{"formula": "orthorhombic MgHfN2", "sg": "Pnma, orthorhombic", "xc": "r²SCAN", "bulk modulus [GPa]": 166}
{"formula": "triclinic Gd3(BO3)S3", "sg": "P-1, triclinic", "xc": "r²SCAN", "energy above hull [meV/atom]": 0.0, "cohesive energy [eV/atom]": 6.40, "density [g/cm³]": 6.14}
{"formula": "rhombohedral RbTbS2", "sg": "R-3m, rhombohedral", "case": "at T = 600 K", "xc": "r2SCAN+rVV10", "frequency below which heat is carried (50%) [cm-1]": 55, "frequency below which heat is carried (90%) [cm-1]": 106}
{"formula": "tetragonal Mg2AuInS4", "sg": "I-42m, tetragonal", "xc": "r²SCAN", "volume [Å³/atom]": 23.3}
{"formula": "rhombohedral GdIn2O4", "sg": "R-3m, rhombohedral", "xc": "r²SCAN", "formation energy [eV/atom]": -2.29}
{"formula": "cubic BaSrPdAg", "sg": "F-43m, cubic", "xc": "GGA-PBEsol", "lowest optical phonon at the zone centre (negative if imaginary) [cm⁻¹]": 48.13, "electron-phonon coupling constant λ": 0.397, "electrons' mean free path at 300 K [nm]": 6.619}
{"formula": "orthorhombic CaAg2Al", "sg": "Pnma, orthorhombic", "xc": "r²SCAN", "field gradient Vzz (Ca) [×10²¹ V/m²]": 1.42, "field gradient's asymmetry (Ca)": 0.70, "quadrupole coupling size (Ca) [MHz]": 1.40, "highest NQR line (Ca) [MHz]": 0.284, "field gradient Vzz (Ag) [×10²¹ V/m²]": -9.06, "field gradient's asymmetry (Ag)": 0.82}
{"formula": "C4H9NaO7", "sg": "P-1", "xc": "r2SCAN+rVV10", "electron mass (at 4° from [110]) [m_e]": 2.0, "electron mass (at 2° from [1−10]) [m_e]": 4.0}
{"formula": "cubic USb", "sg": "Pm-3m, cubic", "lab value": "USb (Fm-3m): ordered moment = 2.8 μB (for U)", "xc": "MS0", "density of states within about 0.2 eV of the Fermi level [states/eV per atom]": 2.222, "mean Fermi velocity [10⁵ m/s]": 1.190, "spin polarisation near the Fermi level [%]": 87.23, "largest spin moment on one atom [μB]": 2.549, "energy relative to the rocksalt structure [meV/atom]": -108.5}
{"formula": "Zr2Pd4Cu3", "sg": "C2/m", "xc": "r²SCAN", "elastic constant (C44) [GPa]": 84.3, "elastic constant (C55) [GPa]": 46.9, "elastic constant (C66) [GPa]": 70.1, "elastic constant (C15) [GPa]": 16.0, "elastic constant (C25) [GPa]": 4.0, "elastic constant (C35) [GPa]": -30.3}
{"formula": "hexagonal MnRh3Ge2", "sg": "P6_3/mmc, hexagonal", "xc": "r²SCAN", "states at the Fermi level per eV per atom of its element (Mn 3d)": 0.22, "states at the Fermi level per eV per atom of its element (Rh 4d)": 0.44, "states at the Fermi level per eV per atom of its element (Ge 4s)": 0.052, "states at the Fermi level per eV per atom of its element (Ge 4p)": 0.25}
{"formula": "tetragonal Cs2(SH)Cl", "sg": "P4/nmm, tetragonal", "xc": "r2SCAN+rVV10", "field gradient Vzz (H) [×10²¹ V/m²]": 2.14, "field gradient's asymmetry (H)": 0.00, "quadrupole coupling size (H) [MHz]": 0.148, "highest NQR line (H) [MHz]": 0.111, "field gradient Vzz (S) [×10²¹ V/m²]": 18.9, "field gradient's asymmetry (S)": 0.00}